Compound; Symmetry; Case; lab value; Functional; Mean atomic volume [A^3/atom]
Li8AuCu; I41/a, no. 88; -1% isotropic strain within the (001) plane; -; CHGNet 0.3.0 (machine-learned potential); 16.0
C14H14N4O6; P-1, no. 2; under uniaxial strain of +1.5% in the [100] direction; unstrained C14H14N4O6 (P-1): volume 9.12 Å³/atom (100 K, diffraction); PET-MAD-S 1.6+D3(BJ) (machine-learned potential); 8.8
AuIn8; I4/mmm; -; -; DFT (PBEsol); 23.9
VTi2Mg; P4/mmm, no. 123; -; -; r2SCAN meta-GGA; 17.8
Ga4AlP5; I-4m2; at 6 GPa; -; CHGNet 0.3.0 (machine-learned potential); 19.6
ThGe; Fm-3m; -; volume 27.63 Å³/atom (diffraction); r2SCAN meta-GGA; 28.3
ordered Sr0.2Ca0.8O; C2/m, no. 12; +1.6% isotropic strain within the (001) plane; -; rigid-ion Morse (force field); 14.5
Ag2RhY3; P-3m1, no. 164; -; -; r2SCAN meta-GGA; 22.4